Formula, Space group, System, measured, Theory, Result
ordered PbS0.25Te0.75, P4/mmm, +1% uniaxial strain along [001], -, DFT-HSE06, length of lattice vector a 4.522 Å; c-axis length 12.91 Å; D_calc 7.823 g/cm³; ⟨dNN⟩ 3.135 Å; minimum first-shell distance around Te 3.198 Å; longest center-to-vertex distance in the Te coordination polyhedron 3.425 Å
ZrPdNiSn, F-43m, "Ta-for-Zr substitution (TaZr), 1 in 8", -, DFT-r2SCAN, "length of lattice vector a 6.438 Å; doped-site bond distance d_avg, averaged over the 8 nearest neighbours 2.629 Å; volumetric strain based on volume per atom -0.371 %"
CaTiO3 (calcium titanium oxide), Imma, "Se-for-O substitution (SeO) (4-fold site), 1 in 24", -, DFT-r2SCAN, "length of lattice vector a 5.519 Å; c-axis length 5.515 Å; doped-site bond distance d_avg, averaged over the 2 nearest neighbours 2.348 Å"
Ti4Ru5Al, P4/mmm, -, -, DFT-r2SCAN, length of lattice vector a 3.056 Å; c-axis length 15.21 Å; D_calc 8.463 g/cm³; ⟨dNN⟩ 2.621 Å; closest atom–atom distance 2.598 Å
SrN (strontium mononitride), C2/m, -, "a = 13.46, b = 3.81, c = 6.723 Å (diffraction, on the paper's own axes)", DFT-r2SCAN, length of lattice vector a 13.58 Å; unit cell dimension b 3.768 Å; c-axis length 6.730 Å
K2NiF4-type barium orthostannate, -, +2% uniaxial strain along [110], "Ba2SnO4 (I4/mmm): density 6.4 g/cm³ (nanostructure, experimental, nanocrystalline powder, hydrostatic in toluene); unstrained Ba2SnO4 (I4/mmm): a = 4.13, c = 13.27 Å", DFT-HSE06, length of lattice vector a 4.189 Å; c-axis length 13.19 Å; D_calc 6.566 g/cm³; ⟨dNN⟩ 2.227 Å; minimum first-shell distance around Sn 2.052 Å; longest center-to-vertex distance in the Sn coordination polyhedron 2.095 Å
Ca4Zr3O10, I4/mmm, -, -, DFT-HSE06, length of lattice vector a 4.103 Å; c-axis length 28.33 Å; D_calc 4.135 g/cm³; ⟨dNN⟩ 2.159 Å
CuAl2-type dimanganese boride, -, -, "a = 5.148, c = 4.208 Å (CuAl2 type, X-ray diffraction)", revPBE, length of lattice vector a 5.092 Å; c-axis length 4.189 Å
Ca2WInO6, Fm-3m, at 8 GPa, -, DFT-r2SCAN, length of lattice vector a 7.954 Å; D_calc 6.266 g/cm³; ⟨dNN⟩ 2.114 Å; minimum first-shell distance around O 1.923 Å; longest center-to-vertex distance in the O coordination polyhedron 2.054 Å; volumetric strain -4.119 %
olivine-type Mg2GeSe4, -, -, -, DFT-PBEsol, length of lattice vector a 13.433 Å; unit cell dimension b 7.822 Å; c-axis length 6.312 Å
NdPt2, Fd-3m, -, a = 7.694 Å (C15 Cu2Mg type), revPBE+D3, length of lattice vector a 7.684 Å
TlPbI3, Cmcm, -, "a = 4.625, b = 14.885, c = 11.857 Å (diffraction, on the paper's own axes)", revPBE, length of lattice vector a 4.798 Å; unit cell dimension b 16.089 Å; c-axis length 12.254 Å
PtAu4Cu3, Pmmm, -, -, DFT-r2SCAN, length of lattice vector a 3.788 Å; unit cell dimension b 4.016 Å; c-axis length 7.933 Å; D_calc 16.14 g/cm³; ⟨dNN⟩ 2.720 Å
MgZn2WN4, I-42m, "Sb substituting for Mg, 1 in 5", -, DFT-r2SCAN, "length of lattice vector a 4.773 Å; c-axis length 8.891 Å; doped-site bond distance d_avg, averaged over the 4 nearest neighbours 2.334 Å; volumetric strain based on volume per atom 2.330 %"
BaGaAlSe4, P4/nbm, +1.5% biaxial strain in the (001) plane, -, DFT-HSE06, length of lattice vector a 8.241 Å; c-axis length 6.208 Å; D_calc 4.332 g/cm³; ⟨dNN⟩ 2.554 Å; minimum first-shell distance around Al 2.398 Å; longest center-to-vertex distance in the Al coordination polyhedron 2.398 Å
Ba3In2O6, I4/mmm, -, "a = 4.187, c = 21.704 Å (diffraction)", DFT-r2SCAN, length of lattice vector a 4.203 Å; c-axis length 21.65 Å; D_calc 6.406 g/cm³; ⟨dNN⟩ 2.253 Å